Computed values

When the Zn 2p core level of cubic Zn3BeTe4 (P-43m, no. 215) (reference: zinc, in space group 194) is calculated with r2SCAN, the core-level binding energy referenced to the VBM is 1021.61 eV, the binding energy shift ΔEB is -0.19 eV, the initial-state contribution to the core-level shift is -1.07 eV and the final-state contribution to the core-level shift is 0.88 eV.

When triclinic MgCoO3 (P-1, no. 2) is calculated with r2SCAN+U, the formation energy relative to the convex hull is 97 meV/atom and the density ρ is 4.65 g/cm3.

When tetragonal CaAg2GeTe4 (I-42m, no. 121) (temperature: 900, bands: hse06, carriers: holes, doping: 19) is calculated with perturbation theory (r2SCAN), the electronic dielectric constant supplied to AMSET is 8.5.

We ran r2SCAN on monoclinic Sr2PtTiO6 (P2_1/c, no. 14) and found that its √⟨u²⟩ per Cartesian component for Sr at 0 K is 0.041 Å, its √⟨u²⟩ per Cartesian component for Pt at 0 K is 0.024 Å, its √⟨u²⟩ per Cartesian component for Ti at 0 K is 0.038 Å and its √⟨u²⟩ per Cartesian component for O at 0 K is 0.058 Å.

When the (010) surface of omeiite (OsAs2) (Pnnm) is calculated with r2SCAN, the surface formation energy is 1.64 J m⁻².

When C12H16GaNO5W (P-1) is calculated with r2SCAN+rVV10, the formation energy relative to the convex hull is 319 meV/atom, the cohesive energy Ec is 4.75 eV/atom, the density ρ is 2.26 g/cm3 and the energy of formation including the spin-orbit interaction is -0.292 eV/atom.

We ran PBEsol on cubic perovskite BaMoO3 (Pm-3m) (-3% uniaxial strain along [111]) and found that its lowest zone-center optical phonon frequency (negative if imaginary) is 133.9 cm^-1.

When cubic elemental silicon (Si) (I-43m, no. 217) is calculated with HSE06, the ε∞ is 10.2, the refraction index is 3.20, the optical birefringence is 0.000, the sub-bandgap reflectance is 0.275 and the electronic polarizability αe is 3.99 Å³ per formula unit. In the lab, Si (Fd-3m) shows an electronic permittivity of 11.9 (300 K). In the lab, Si (diamond, Fd-3m) shows a refractive index of 3.476 (at 1543 nm, reflectance from nonlinear interferometer visibility).

We ran r2SCAN+rVV10, without spin-orbit coupling, over all directions on orthorhombic In2AlN3 (Cmc2_1, no. 36) and found that its me* is 0.16 m_e.

When orthorhombic Bi3AsS6 (Cmc2_1, no. 36) is calculated with r2SCAN+rVV10, the b-axis hole mass mh,b is 0.82 m_e, the hole effective mass along the c axis is 1.8 m_e and the a-axis hole mass mh,a is 3.2 m_e.

When hexagonal Nb5Si3P (P6_3/mcm, no. 193) (face: (0 0 1)) is calculated with a learned potential, on slabs that it relaxed and DFT didn't, the average surface energy of the equilibrium crystal shape from slabs relaxed with a machine-learned potential rather than DFT is 2.19 J m⁻², the percentage area of the dominant form in the equilibrium habit, from slabs optimised with a machine-learned interatomic potential and not DFT is 35 %, the flatness of the Wulff construction from slabs optimized with a machine-learned interatomic potential and not with DFT is 1.19, the Wulff shape elongation (MLIP-relaxed slabs, no DFT relaxation) is 1, the sphericity Ψ of the Wulff construction from slabs optimized with a machine-learned interatomic potential and not with DFT is 0.97 and the {001} contribution to the surface area of the equilibrium crystal shape (ECS), from slabs optimized with an ML potential rather than DFT is 0.00 %.

We ran r2SCAN shifted to the HSE06 gap on rhombohedral pyrochlore La3Zn2Sb3O14 and found that its direct absorption edge (α = 1 μm⁻¹) is 4.77 eV, its calculated absorption edge offset above Eg is 0.77 eV, its direct absorption edge (α = 10 μm⁻¹) is 5.33 eV, its α_dir(589 nm) is 0.00 per μm and its ideal solar cell efficiency η (thickness L = 0.5 μm, direct absorption) is 0.0 %.

We ran PBEsol on orthorhombic LaZn3 (Pmmn, no. 59) (remark: without LO-TO splitting) and found that its top zone-centre optical mode is 217 cm^-1.

When interstitial silicon (Si_i) in chalcopyrite magnesium silicon arsenide (I-42d, no. 122) (in the growth that favours it most) is calculated with r2SCAN with HSE06 band edges (remark: further charges may be stable), the E_f(q = +2, EF = E_VBM) is 1.90 eV, the E_f(q = +1, EF = E_VBM) is 2.55 eV and the E_f(q = 0, EF = E_VBM) is 3.02 eV.

When rhombohedral RaOsF6 (R-3m, no. 166) is calculated with r2SCAN, the mean atomic volume is 15.6 Å3/atom.

When triclinic C12H14N4S2 (P-1, no. 2) is calculated with r2SCAN+rVV10, the formation energy relative to the convex hull is 216 meV/atom, the cohesive energy Ec is 4.72 eV/atom and the density ρ is 1.46 g/cm3.

We ran rVV10 on hexagonal hydrogen (H) (P6_3/mmc, no. 194) (remark: doubtful: two programs disagree under rVV10) and found that its lowest zone-center optical phonon frequency (negative if imaginary) is -126.8 cm^-1.

We ran r2SCAN+rVV10 on glassy Ge26Si7Te67 (at.%) (remark: a learned potential made the glass; this method failed its lab check; its conductivities tend to be low) and found that its κAF(300 K) is 0.129 W/(m·K) and its thermal diffusivity at 300 K is 0.111 mm²/s.

We ran r2SCAN on tetragonal MgIr2O6 (P4_2/mnm, no. 136) and found that its −ε1/ε2 at 633 nm is 0.09, its solar absorptance of an opaque sample is 61 %, its daylight transmittance of a 10 nm film is 63 %, its spectral width of the hyperbolic regime is 0.00 eV and its average imaginary part of the interband relative permittivity (800–2500 nm) is 21.

When monoclinic BaPbHfZrO6 (Cm, no. 8) is calculated with PBEsol (remark: doubtful: the cell and its end members may not have kept one structure), the alloy formation enthalpy from the Imm2 parent compounds BaPbHf2O6 and BaPbZr2O6 is 0.188 meV/atom.

When scheelite-type calcium molybdenum oxide is calculated with rVV10, the θD from the mean sound velocity is 431.8 K. Experimentally, it has a Debye temperature of 432.8 K (298 K, from elastic constants, Hill average from single-crystal elastic constants, ultrasonic pulse).

When tetragonal Hf3Fe2Ru (P4/mmm, no. 123) is calculated with r2SCAN, the bulk modulus is 174 GPa.

We ran PBEsol+DMFT at 600 K with a fixed double counting on orthorhombic ErCrCoSi2 (Cmme, no. 67) (remark: 4f levels left out) and found that its magnetic-ion contribution to the states at the poorer edge of the DMFT gap (0 if there is no gap or a wide band sets it) is 0.00 %.

We ran r2SCAN+rVV10 on monoclinic C12H17NO7 (C2, no. 5) and found that its formation energy relative to the convex hull is 209 meV/atom, its cohesive energy Ec is 4.68 eV/atom and its density ρ is 1.45 g/cm3.